DFT-r2SCAN gives FeNi4Cu3 [I4/mmm] an EFG V_zz (Fe) of -2.31 ×10²¹ V/m², a (V_xx − V_yy)/V_zz at the Fe site of 0.00, an EFG V_zz (Ni) of -0.68 ×10²¹ V/m², a (V_xx − V_yy)/V_zz at the Ni site of 0.59, a magnitude of the Ni quadrupole coupling constant of 2.68 MHz and a highest NQR transition frequency for Ni of 1.41 MHz.
DFT-r2SCAN gives Sc4HfZn5 [#123] a formation energy from the elements of -0.37 eV atom⁻¹.
r2SCAN+rVV10 gives ordered In0.75Ga0.25Sb [#121] an average phonon frequency of 125 cm-1, a Debye temperature from the first moment of the phonon density of states of 239 K, a largest phonon band gap of 14 cm-1, a ZPE of 23.2 meV per atom and a specific isochoric heat capacity c_v at T = 298 K of 0.213 J/g·K.
DFT-r2SCAN gives Ca3NiSn3 [#12] an occupation n_3d per Ni atom of 9.0, a nickel 3d band centre (filled states only, Fermi level at zero) of -1.54 eV, an occupation n_5s per Sn atom of 1.6, a tin 5s band centre (filled states only, Fermi level at zero) of -7.38 eV, an occupation n_5p per Sn atom of 3.6 and a tin 5p band centre (filled states only, Fermi level at zero) of -2.17 eV.
r2SCAN+rVV10 predicts that BaAgCmSe3 [#63] has an E above hull of 0.0 meV per atom, an E_coh of 4.70 eV atom⁻¹, a theoretical density of 7.39 g/cm³, a net magnetisation of 0.00 μB per formula unit and a spin-orbit-corrected formation energy per atom of -1.748 eV atom⁻¹.
OFR2 predicts that v_{Se}⁰ (site 3 of 3) in ordered W0.25Mo0.75Se1.5Te0.5 [#187] (36-atom cell, from the pure elements) (remark: doubtful: it includes the strain energy of another functional's geometry) has a ΔE_f of 3.25 eV.
DFT-r2SCAN predicts that Ba2Au6GaSi2 [R-3m] has a DOS at the Fermi level (SOC included) of 0.33 per eV per atom.
r2SCAN + spin-orbit coupling gives chalcopyrite-ordered In0.5Ga0.5As (remark: The undoped crystal's own electrons and holes change the coefficient by 10 μV/K or more up to 10¹⁸ per cm³ at 600 K and up to 10¹⁹ at 900 K, and the second set's often at heavier doping and lower temperature too. Those values, of which some even have their sign reversed, hang on the gap, and on giving electrons and holes the same relaxation time. r2SCAN usually makes a gap too narrow. HSE06 gives these bands a gap of 0.80 eV) a σ_aa/τ at zero doping and T = 300 K of 0.00024 ×10¹⁸ per Ω m s, a σ_aa/τ at zero doping and T = 600 K of 0.044 ×10¹⁸ per Ω m s, a σ_aa/τ at zero doping and T = 900 K of 0.30 ×10¹⁸ per Ω m s, an intrinsic electrical conductivity in the c direction divided by the relaxation time at 300 K of 0.00024 ×10¹⁸ per Ω m s, an intrinsic electrical conductivity in the c direction divided by the relaxation time at 600 K of 0.045 ×10¹⁸ per Ω m s and an intrinsic electrical conductivity in the c direction divided by the relaxation time at 900 K of 0.31 ×10¹⁸ per Ω m s.
r2SCAN+rVV10 predicts that lithium calcium orthosilicate [#31] has a formation energy from the elements of -2.94 eV atom⁻¹.
r2SCAN+U gives TbCrO4 [I4122] a G-modulus of 50.4 GPa, an E of 135 GPa, a Poisson's ratio (μ) of 0.34, a theoretical density of 5.73 g/cm³, a B of 138 GPa and an A_U of 2.6.
r2SCAN with HSE06 band edges predicts that Mg_{Te} in MgTe2O5 [#60] (remark: further charges may be stable) has a no. of unpaired electrons for defect charge -1 of 1 and a no. of unpaired electrons for defect charge -2 of 0.00.
DFT-r2SCAN gives Eu2Os2Si2B [C2/m] a formation energy from the elements of -0.63 eV atom⁻¹.
DFT-r2SCAN predicts that Gd3AlCrS7 [#1] has an electron DOS mass m_de of 6.2 m₀, a conduction band effective density of states N_c at 300 K of 3.9e+20 cm⁻³, an energy offset of the next same-spin conduction band of 0.17 eV, an exchange splitting between the conduction band minima of the two spin channels of 0.01 eV, a valence-band hole effective mass of 3.4 m₀ and a hole density-of-states effective mass of 2.7 m₀.
DFT-r2SCAN gives the (110) face of TiW7 [#229] (top layer 4 W, then TiW3) a work function φ of 4.84 eV.
r2SCAN with HSE06 band edges gives C on N's site in AlN [Fm-3m] (in the growth that favours it most) a formation energy E_f of the defect with charge 0 for a Fermi level at the top of the valence band of 2.32 eV and a formation energy E_f of the defect with charge -1 for a Fermi level at the top of the valence band of 3.40 eV.
r2SCAN shifted to the HSE06 gap predicts that Ca2Rh3O8 [#12] has a calculated blueshift of the absorption onset from the bandgap of 0.01 eV, an optical absorption edge at 10 μm⁻¹ (direct transitions only) of 1.61 eV, an absorption coefficient at 589 nm from direct transitions of 45 per μm and an ideal solar cell efficiency η (thickness L = 0.5 μm, direct absorption) of 30.5 %.
r2SCAN+rVV10 gives an Au(100)/Pt2Si(101) stack a work of separation (WoS) of 2.27 J m-2, a minimum interfacial distance of 2.57 Å and a CPD of 0.0639 eV.
DFT-r2SCAN predicts that WNi2RhPt [P21/m] has an Im ε_inter at ħω = 0.5 eV of 102, an Im ε_inter at ħω = 0.75 eV of 68, an Im ε_inter at ħω = 1 eV of 54, an Im ε_inter at ħω = 1.25 eV of 46, an Im ε_inter at ħω = 1.5 eV of 44 and an Im ε_inter at ħω = 2 eV of 37.
rVV10 gives a 2D sheet of ordered W0.5Mo0.5Te2 [#35] (1 layer) a cleavage energy of 0.42 J m-2.
DFT-r2SCAN gives Ca2Cu15Al2 [#166] an average Ca Bader charge of 1.40 e, an average Cu Bader charge of -0.32 e and an average Al Bader charge of 1.04 e.
DFT-HSE06 predicts that Ba2WO5 [#62] has a calculated band gap of 4.27 eV. Experimentally, it has a band gap of 3.9 eV (powder, UV-vis diffuse reflectance).
r2SCAN+SOC gives Cd substituting for Nb in WC-type NbN [P-6m2] (1 in 18) an energy of substitution of 5.28 eV.
DFT-r2SCAN predicts that TaNi2Au [#119] has a nearest-neighbour bond length d(Ni–Au) of 2.61 Å and a nearest-neighbour bond length d(Ta–Ni) of 2.61 Å.
HSE06 + spin-orbit coupling gives valence-band holes in Zr2Pt2AlSb [#122] a Seebeck coefficient (1e+18 cm⁻³ doping, 300 K) of 609 μV/K, a Seebeck coefficient (1e+19 cm⁻³ doping, 300 K) of 411 μV/K, a Seebeck coefficient (1e+20 cm⁻³ doping, 300 K) of 219 μV/K and a Seebeck coefficient (1e+21 cm⁻³ doping, 300 K) of 66 μV/K.